formula; symmetry; system; functional; remark; result; experimental value
cadmium cyanamide (CdCN2); R-3m; -; r2SCAN meta-GGA; -; "one-dimensional rms displacement of Cd atoms at 0 K 0.040 angstrom; one-dimensional rms displacement of C atoms at 0 K 0.058 angstrom; one-dimensional rms displacement of N atoms at 0 K 0.064 angstrom"; -
Cu3Au-type Pt3Cr; -; -; r²SCAN-L; -; "D(E) averaged from about 0.4 eV below to about 0.4 eV above E_F 1.095 states/eV per atom; near-E_F spin polarization 54.16 %; largest on-site spin moment 2.868 Bohr magnetons"; ordered moment 2.88 μB (for Cr, polarized neutron diffraction)
KCsAsF6; P3m1; -; MS-PBEl; -; calculated electronic band gap 0.00 eV; -
Ta3TiCu2O11; Cc; temperature: 300; Boltzmann equation in r²SCAN+U; without scattering by spins; "average κ_lat (r2SCAN+U, 300 K) 2.19 W/mK; r2SCAN+U BTE phonon thermal conductivity κ_ph in the direction of poorest heat conduction at 300 K 1.87 W/mK; lattice thermal conductivity anisotropy κ_max/κ_min at 300 K (r2SCAN+U, BTE) 1.26"; -
Sn2MgCa2; P4/mbm; -; r2SCAN meta-GGA; -; "elastic tensor component C11 74.3 GPa; elastic tensor component C12 31.4 GPa; elastic tensor component C13 23.0 GPa; elastic tensor component C33 81.5 GPa; elastic tensor component C44 29.7 GPa; elastic tensor component C66 41.7 GPa"; -
In3YS6; P21/m; In on the S site (InS), Wyckoff 2e, fractional coordinates (0.1, 0.25, 0.45), defect formation energy minimized over allowed chemical potentials; r²SCAN with HSE06 band edges; "further charges may be stable; From another starting structure this defect rearranged the whole cell, so a lower form exists, its energies are upper limits, and its levels may be wrong"; "E_f(q = +3, E_F = E_VBM) -2.59 eV; E_f(q = +2, E_F = E_VBM) -1.13 eV; E_f(q = +1, E_F = E_VBM) 0.33 eV; E_f(q = 0, E_F = E_VBM) 1.94 eV; E_f(q = -1, E_F = E_VBM) 3.66 eV"; -
Sn2SrBa3Te6; P1; -; SOGGA; -; calculated electronic band gap 1.61 eV; -
Fm-3m Au(111)/P-3m1 HfS2(0001) interface; -; -; r²SCAN+rVV10; -; "shortest interfacial contact distance 2.90 angstrom; interface dipole 0.22 eV"; -
Zr2SSe2Te; Pm; +2.4% strain along [001], no Poisson relaxation; r²SCAN+D3(BJ); -; "energy relative to the unstrained structure 4.967 meV per atom; uniaxial stress σ (positive in tension) 2.461 GPa"; -
InCo4S8; F-43m; -; r2SCAN meta-GGA; -; density of states at the Fermi level 0.84 per eV per atom; -
Pt2NiPdSe8; P-1; on the lattice of Pt2NiPdS8; SG4; -; calculated electronic band gap 0.00 eV; -
zinc tetracyanoborate (ZnB2C8N8); P-3m1; free-standing 2D crystal, number of layers: 2; r²SCAN+D3(BJ); -; energy of cleavage 0.42 J/m^2; -
Au(001) deposited on scheelite-type LiYF4(112); -; -; r²SCAN+rVV10 with HSE06 band edges; -; barrier height Φ_Bn 4.77 eV; -
SnNb4GeC2; P-6m2; -; r2SCAN meta-GGA; -; DOS(E_F) (with SOC) 0.48 per eV per atom; -
InEuCl3; Cmcm; -; r²SCAN+rVV10; -; "magnitude of C_Q(In) 30.1 MHz; highest In NQR frequency 4.95 MHz"; -
non-crystalline Si–B–C (19 at.% Si, 38 at.% B and 43 at.% C, 2.527 g/cc); -; -; r²SCAN+rVV10; "a learned potential made the glass; this method failed its lab check; its conductivities tend to be low"; κ_AF at 600 K 1.93 W/mK; -